Simulation summary

DFT-r2SCAN predicts that rhombohedral Cd2Zn3S3Se2 (space group R3m, #160) has a cell parameter a of 4.003 angstrom, a lattice constant c of 49.85 angstrom, a theoretical density of 4.861 g/cc and an average distance from each atom to its closest neighbor of 2.410 angstrom.

In the lab, PbHfO3 (Pbam) shows a = 5.858, b = 11.722, c = 8.225 Å (diffraction, on the paper's own axes). r²SCAN+rVV10 gives orthorhombic PbHfO3 (lead hafnate) (space group Pbam, #55) a cell parameter a of 5.837 angstrom, a lattice parameter b of 11.704 angstrom and a lattice constant c of 8.156 angstrom.

Measurements on Ni2CuSn (D0_3, Fm-3m) at ambient pressure find a = 5.934 Å. DFT-r2SCAN predicts that Heusler Ni2CuSn (under 4 GPa pressure) has a cell parameter a of 5.872 angstrom, a theoretical density of 9.831 g/cc, an average distance from each atom to its closest neighbor of 2.543 angstrom and an average distance from the Ni site to its 8 nearest neighbors of 2.543 angstrom.

PBE0 predicts that orthorhombic aluminum tungstate has a cell parameter a of 12.703 angstrom, a lattice parameter b of 9.088 angstrom and a lattice constant c of 9.170 angstrom.

DFT-HSE06 gives LuNiSi3 (space group Cmmm) a cell parameter a of 3.877 angstrom, a lattice parameter b of 20.768 angstrom and a lattice constant c of 3.885 angstrom.

DFT-r2SCAN gives tetragonal Mg2CdHgTe4 (space group I-4, #82) a cell parameter a of 6.503 angstrom, a lattice constant c of 13.06 angstrom, a theoretical density of 5.243 g/cc, an average distance from each atom to its closest neighbor of 2.806 angstrom and a mean bond length at the Te site for 4-fold coordination of 2.820 angstrom.

rVV10 gives monoclinic Hf4SSe3Te4 (space group Pm, #6) a cell parameter a of 6.714 angstrom, a lattice parameter b of 3.891 angstrom and a lattice constant c of 13.11 angstrom.

DFT-PBEsol gives tetragonal ScHfRhZn (space group P4mm, #99) a cell parameter a of 3.236 angstrom, a lattice constant c of 6.547 angstrom, a theoretical density of 9.486 g/cc and an average distance from each atom to its closest neighbor of 2.793 angstrom.

DFT-r2SCAN predicts that Si_Ga in monoclinic ScIn2GaN4 (space group C2/m, #12) (substitution level 1/6) has a cell parameter a of 10.57 angstrom, a lattice parameter b of 3.193 angstrom, a lattice constant c of 5.580 angstrom, an average bond length at the dopant site (6 nearest neighbors) of 2.069 angstrom and a relative change in volume per atom of 0.505 %.

DFT-HSE06 predicts that Na_Ag in tetragonal silver indium sulfide (doped with 25% sodium) has a cell parameter a of 5.997 angstrom, a lattice constant c of 11.25 angstrom, an average bond length at the dopant site (4 nearest neighbors) of 2.684 angstrom and a relative change in volume per atom of 1.893 %.

DFT-PBEsol predicts that monoclinic AuBi3O6 (space group P2/m, #10) has a cell parameter a of 3.941 angstrom, a lattice parameter b of 5.651 angstrom, a lattice constant c of 6.957 angstrom, a theoretical density of 10.02 g/cc, an average distance from each atom to its closest neighbor of 2.141 angstrom and a lattice parameter β (conventional cell) of 100.2 °.

In the lab, GdOCl (P4/nmm) shows a = 3.95, c = 6.672 Å (powder X-ray diffraction). DFT-PBEsol gives matlockite-type gadolinium oxychloride a cell parameter a of 3.900 angstrom, a lattice constant c of 6.649 angstrom, a theoretical density of 6.855 g/cc, an average distance from each atom to its closest neighbor of 2.518 angstrom and a shortest nearest-neighbor distance of 2.262 angstrom.

DFT-PBEsol predicts that trigonal CdZnSe2 (space group P3m1, #156) (under biaxial strain of -1.2% in the (0001) plane) has a cell parameter a of 4.079 angstrom, a lattice constant c of 6.899 angstrom, a theoretical density of 5.608 g/cc, an average distance from each atom to its closest neighbor of 2.484 angstrom, a shortest Zn–neighbor distance in the first coordination shell of 2.435 angstrom and a longest Zn bond length in the first coordination shell of 2.476 angstrom.

r²SCAN+rVV10 predicts that As substituting for Sn in 2H-SnS2 (space group P-3m1) (1 in 9) has a cell parameter a of 3.641 angstrom, a lattice constant c of 5.956 angstrom, an average bond length at the dopant site (6 nearest neighbors) of 2.512 angstrom and a relative change in volume per atom of -1.257 %.

DFT-r2SCAN predicts that Ga_Cd (3-fold site) in rhombohedral KCd4P3 (space group R-3m, #166) (substitution level 1/16) has a cell parameter a of 4.373 angstrom, a lattice constant c of 35.31 angstrom, an average bond length at the dopant site (3 nearest neighbors) of 2.488 angstrom and a relative change in volume per atom of -0.696 %.

When unstrained La2O3 (P-3m1) is measured, a = 3.938 Å. When unstrained La2O3 (hexagonal, P-3m1) is measured, the density is 6.51 g/cm³ (X-ray). DFT-PBEsol gives A-lanthanum oxide (uniaxially strained by -1% along [11-20]) a cell parameter a of 3.913 angstrom, a lattice constant c of 6.053 angstrom, a theoretical density of 6.797 g/cc, an average distance from each atom to its closest neighbor of 2.411 angstrom, a shortest La–neighbor distance in the first coordination shell of 2.344 angstrom and a longest La bond length in the first coordination shell of 2.735 angstrom.

Experimentally, InTaO4 (wolframite, P2/c) has a = 4.826, b = 5.775, c = 5.155 Å (powder XRD, on the paper's own axes). DFT-r2SCAN predicts that monoclinic indium tantalate (uniaxially strained by +0.5% along [010]) has a cell parameter a of 4.830 angstrom, a lattice parameter b of 5.828 angstrom, a lattice constant c of 5.165 angstrom, a theoretical density of 8.220 g/cc, an average distance from each atom to its closest neighbor of 1.963 angstrom and a shortest Ta–neighbor distance in the first coordination shell of 1.892 angstrom.

DFT-HSE06 gives rhombohedral Mg2Cd5STe6 (space group R3m, #160) (under biaxial strain of +2.4% in the (0001) plane) a cell parameter a of 4.664 angstrom, a lattice constant c of 76.44 angstrom, a theoretical density of 4.872 g/cc, an average distance from each atom to its closest neighbor of 2.767 angstrom, a shortest S–neighbor distance in the first coordination shell of 2.433 angstrom and a longest S bond length in the first coordination shell of 2.755 angstrom.

In experiments on ICl3 (P-1), a = 5.48 Å (X-ray diffraction, on the paper's own axes) and the density is 3.2 g/cm³. HSE06+D3 gives triclinic ICl3 (iodine trichloride) (space group P-1, #2) a cell parameter a of 5.626 angstrom, a lattice parameter b of 5.971 angstrom, a lattice constant c of 8.554 angstrom, a theoretical density of 2.886 g/cc, an average distance from each atom to its closest neighbor of 2.437 angstrom and a shortest I–neighbor distance in the first coordination shell of 2.345 angstrom.

DFT-r2SCAN predicts that CsNbO3 (space group R3m) has a cell parameter a of 5.997 angstrom, a lattice constant c of 7.404 angstrom, a theoretical density of 5.914 g/cc, an average distance from each atom to its closest neighbor of 2.069 angstrom and a mean bond length at the Cs site for 12-fold coordination of 3.013 angstrom.

DFT-r2SCAN gives rhombohedral MnIn2GeO6 (space group R3, #146) a cell parameter a of 5.311 angstrom and a lattice constant c of 14.09 angstrom.

DFT-r2SCAN predicts that monoclinic W4Nb3Mo (space group Cm, #8) (under biaxial strain of -0.75% in the (001) plane) has a cell parameter a of 5.510 angstrom, a lattice parameter b of 8.992 angstrom, a lattice constant c of 5.616 angstrom, a theoretical density of 14.05 g/cc, an average distance from each atom to its closest neighbor of 2.746 angstrom and a shortest W–neighbor distance in the first coordination shell of 2.733 angstrom.

Experiment gives ZrPd3 (P63/mmc) a = 5.612, c = 9.235 Å. OFR2 gives D024 ZrPd3 (space group P63/mmc, #194) a cell parameter a of 5.618 angstrom and a lattice constant c of 9.227 angstrom.

rev-vdW-DF2 gives trigonal ZrV2SnSe8 (space group P-3m1, #164) (magnetic ordering: ferromagnetic) a cell parameter a of 3.639 angstrom, a lattice constant c of 23.81 angstrom, a theoretical density of 5.737 g/cc and an average distance from each atom to its closest neighbor of 2.614 angstrom.